DFT results

crystal; space group; functional; remark; result; experiment
InSe2; C2/m; hybrid DFT (HSE06); -; "high-frequency relative permittivity 8.54; refractive index (RI) 2.92; optical anisotropy Δn 0.159; reflectivity below the band gap 0.240; optical polarizability 13.4 Å³ per formula unit"; -
trigonal LaYCu₂O₄ (lanthanum yttrium copper oxide); P3̄m1, No. 164; DFT (r2SCAN); -; "high-frequency relative permittivity 4.63; ε_ion 7.12; refractive index (RI) 2.15; optical anisotropy Δn 0.140; reflectivity below the band gap 0.133; optical polarizability 17.5 Å³ per formula unit"; -
tetragonal Zn₂GeSiP₄; I4̄, No. 82; hybrid DFT (HSE06); -; "high-frequency relative permittivity 9.28; refractive index (RI) 3.05; optical anisotropy Δn 0.027; reflectivity below the band gap 0.256; optical polarizability 27.2 Å³ per formula unit"; -
orthorhombic Ca₂NbO₃N; Cmc2₁, No. 36; hybrid DFT (HSE06); -; "high-frequency relative permittivity 4.19; refractive index (RI) 2.05; optical anisotropy Δn 0.195; reflectivity below the band gap 0.118; optical polarizability 12.2 Å³ per formula unit"; -
rhombohedral lanthanum oxide fluoride; R3̄m, No. 166; hybrid DFT (HSE06); -; "high-frequency relative permittivity 3.22; refractive index (RI) 1.80; optical anisotropy Δn 0.064; reflectivity below the band gap 0.081; optical polarizability 4.86 Å³ per formula unit"; -
monoclinic BaYAgO₃ (barium yttrium silver oxide); P2₁/m, No. 11; hybrid DFT (HSE06); -; "high-frequency relative permittivity 3.95; refractive index (RI) 1.99; optical anisotropy Δn 0.059; reflectivity below the band gap 0.109; optical polarizability 13.2 Å³ per formula unit"; -
orthorhombic BaLa₂MgO₅ (barium lanthanum magnesium oxide); Immm, No. 71; DFT (r2SCAN); -; "high-frequency relative permittivity 4.21; refractive index (RI) 2.05; optical anisotropy Δn 0.005; reflectivity below the band gap 0.119; optical polarizability 17.3 Å³ per formula unit; highest longitudinal-optic (LO) polar mode frequency 723 cm⁻¹"; -
monoclinic indium(II) selenide (InSe); C2/m, No. 12; hybrid DFT (HSE06); -; "high-frequency relative permittivity 7.44; refractive index (RI) 2.73; optical anisotropy Δn 0.414; reflectivity below the band gap 0.215; optical polarizability 9.69 Å³ per formula unit"; InSe (layered, R3m): electronic permittivity 7 (along c, reflectivity)
antipolar orthorhombic zirconium oxide; -; hybrid DFT (HSE06); -; "high-frequency relative permittivity 4.54; refractive index (RI) 2.13; optical anisotropy Δn 0.069; reflectivity below the band gap 0.131; optical polarizability 4.58 Å³ per formula unit"; "ZrO2 (phase not stated): refractive index 2.13, size of the birefringence 0.07; ZrO2 (tetragonal, P42/nmc): electronic permittivity 4.9 (orientation average)"
BaAg2TiS4; I222; DFT (r2SCAN); -; "high-frequency relative permittivity 7.19; ε_ion 7.90; refractive index (RI) 2.68; optical anisotropy Δn 0.096; reflectivity below the band gap 0.209; optical polarizability 31.1 Å³ per formula unit"; -
CuN3; I41/a; DFT (r2SCAN); -; high-frequency relative permittivity 5.41; -
tetragonal silver hexafluorotantalate (AgTaF₆); P4₂/mcm, No. 132; DFT (r2SCAN); has imaginary modes; "high-frequency relative permittivity 2.47; refractive index (RI) 1.57; optical anisotropy Δn 0.006; reflectivity below the band gap 0.049; optical polarizability 9.24 Å³ per formula unit; highest longitudinal-optic (LO) polar mode frequency 659 cm⁻¹"; -
monoclinic TaS₄ (tantalum sulfide); C2/c, No. 15; r2SCAN and r2SCAN+rVV10; -; "high-frequency relative permittivity 7.27; ε_ion 0.45; refractive index (RI) 2.70; optical anisotropy Δn 0.968; reflectivity below the band gap 0.211; optical polarizability 18.0 Å³ per formula unit"; -
monoclinic Hf₂TiO₆ (hafnium titanium oxide); P2₁/c, No. 14; DFT (r2SCAN); -; "high-frequency relative permittivity 5.08; wavenumber of the lowest optical phonon at the Γ point 56 cm⁻¹; highest optical phonon frequency for q → 0 including the nonanalytic term 833 cm⁻¹"; -
cubic Ca₃Zn₃Te₂O₁₂; Ia3̄d, No. 230; r2SCANh; -; "high-frequency relative permittivity 3.44; wavenumber of the lowest optical phonon at the Γ point 85 cm⁻¹; highest optical phonon frequency for q → 0 including the nonanalytic term 781 cm⁻¹"; -
monoclinic SrNb₆O₁₆ (strontium niobium oxide); Cm, No. 8; r2SCANh; -; "high-frequency relative permittivity 4.85; wavenumber of the lowest optical phonon at the Γ point 64 cm⁻¹; highest optical phonon frequency for q → 0 including the nonanalytic term 958 cm⁻¹"; -
rhombohedral AuScS₂ (gold scandium sulfide); R3m, No. 160; hybrid DFT (HSE06); -; "high-frequency relative permittivity 8.32; refractive index (RI) 2.89; optical anisotropy Δn 0.277; reflectivity below the band gap 0.235; optical polarizability 13.9 Å³ per formula unit"; -
trigonal BaSrAg₂As₂ (barium strontium silver arsenide); P3̄m1, No. 164; hybrid DFT (HSE06); -; "high-frequency relative permittivity 11.4; refractive index (RI) 3.38; optical anisotropy Δn 0.686; reflectivity below the band gap 0.296; optical polarizability 28.7 Å³ per formula unit"; -
monoclinic Ba₅B₄O₁₀F₂; C2/c, No. 15; DFT (r2SCAN); -; "high-frequency relative permittivity 2.93; ε_ion 9.49; refractive index (RI) 1.71; optical anisotropy Δn 0.023; reflectivity below the band gap 0.069; optical polarizability 29.5 Å³ per formula unit"; -
hexagonal Ba₃YB₉O₁₈; P6₃/m, No. 176; DFT (r2SCAN); has imaginary modes; "high-frequency relative permittivity 2.83; refractive index (RI) 1.68; optical anisotropy Δn 0.111; reflectivity below the band gap 0.065; optical polarizability 34.4 Å³ per formula unit; highest longitudinal-optic (LO) polar mode frequency 1524 cm⁻¹"; -
orthorhombic AgFe(SeO₃)₂; Pna2₁, No. 33; r2SCAN+U and HSE06; -; "high-frequency relative permittivity 3.97; ε_ion 6.54; refractive index (RI) 1.99; optical anisotropy Δn 0.111; reflectivity below the band gap 0.110; optical polarizability 16.8 Å³ per formula unit"; -
triclinic CoMnP₂O₇; P1, No. 1; r2SCAN+U and HSE06; -; "high-frequency relative permittivity 2.99; ε_ion 6.29; refractive index (RI) 1.73; optical anisotropy Δn 0.022; reflectivity below the band gap 0.071; optical polarizability 11.7 Å³ per formula unit"; -
orthorhombic Cs₂LiNd(BO₃)₂; Pbcm, No. 57; hybrid DFT (HSE06); -; "high-frequency relative permittivity 2.88; refractive index (RI) 1.70; optical anisotropy Δn 0.008; reflectivity below the band gap 0.067; optical polarizability 17.1 Å³ per formula unit"; -
trigonal Mg₂Al₂Te₂S₃; P3̄m1, No. 164; hybrid DFT (HSE06); -; "high-frequency relative permittivity 5.59; refractive index (RI) 2.36; optical anisotropy Δn 0.150; reflectivity below the band gap 0.164; optical polarizability 31.2 Å³ per formula unit"; -
cubic zirconium tungstate (ZrW₂O₈); P2₁3, No. 198; DFT (r2SCAN); -; "high-frequency relative permittivity 3.38; ε_ion 8.08; refractive index (RI) 1.84; optical anisotropy Δn 0.000; reflectivity below the band gap 0.087; optical polarizability 20.6 Å³ per formula unit"; -
tetragonal strontium amide (Sr(NH₂)₂); I4₁/amd, No. 141; hybrid DFT (HSE06); -; "high-frequency relative permittivity 2.57; refractive index (RI) 1.60; optical anisotropy Δn 0.009; reflectivity below the band gap 0.054; optical polarizability 6.77 Å³ per formula unit"; -
perovskite potassium copper trifluoride; I4/mcm, No. 140; r2SCAN and HSE06; -; "high-frequency relative permittivity 2.34; ε_ion 4.29; refractive index (RI) 1.53; optical anisotropy Δn 0.023; reflectivity below the band gap 0.044; optical polarizability 4.90 Å³ per formula unit"; -
monoclinic GaSnF₅ (gallium tin fluoride); C2/c, No. 15; hybrid DFT (HSE06); -; "high-frequency relative permittivity 2.69; refractive index (RI) 1.64; optical anisotropy Δn 0.092; reflectivity below the band gap 0.059; optical polarizability 8.42 Å³ per formula unit"; -
cubic ZnIr₂Se₄ (zinc iridium selenide); Fd3̄m, No. 227; hybrid DFT (HSE06); -; "high-frequency relative permittivity 10.5; refractive index (RI) 3.24; optical anisotropy Δn 0.000; reflectivity below the band gap 0.279; optical polarizability 26.2 Å³ per formula unit"; -
monoclinic Ca₂ZrWO₆ (calcium zirconium tungsten oxide); P2₁/c, No. 14; hybrid DFT (HSE06); -; "high-frequency relative permittivity 5.06; refractive index (RI) 2.25; optical anisotropy Δn 0.062; reflectivity below the band gap 0.148; optical polarizability 17.2 Å³ per formula unit"; -
elpasolite Rb₂NaErF₆; -; hybrid DFT (HSE06); -; "high-frequency relative permittivity 2.01; refractive index (RI) 1.42; optical anisotropy Δn 0.000; reflectivity below the band gap 0.030; optical polarizability 10.2 Å³ per formula unit"; -
2H delafossite copper(I) ferrite; -; r2SCAN+U and HSE06; -; "high-frequency relative permittivity 6.19; ε_ion 7.40; refractive index (RI) 2.49; optical anisotropy Δn 0.203; reflectivity below the band gap 0.182; optical polarizability 6.91 Å³ per formula unit"; -